Computed values

Rh8Ir (I4/mmm) by r²SCAN -> volume 13.8 Å³ per atom
Al0.75In0.25N (P6_3mc), randomly mixed alloy by r²SCAN -> volume 11.6 Å³ per atom
AlN (Fm-3m), +0.5% biaxial strain in the (001) plane by PBEsol -> volume 8.4 Å³ per atom; vs measured: unstrained AlN (P63mc): volume = 10.43 Å³/atom (diffraction)
AlP (P4_2/mnm) by GFN1-xTB (tight binding) -> volume 22.5 Å³ per atom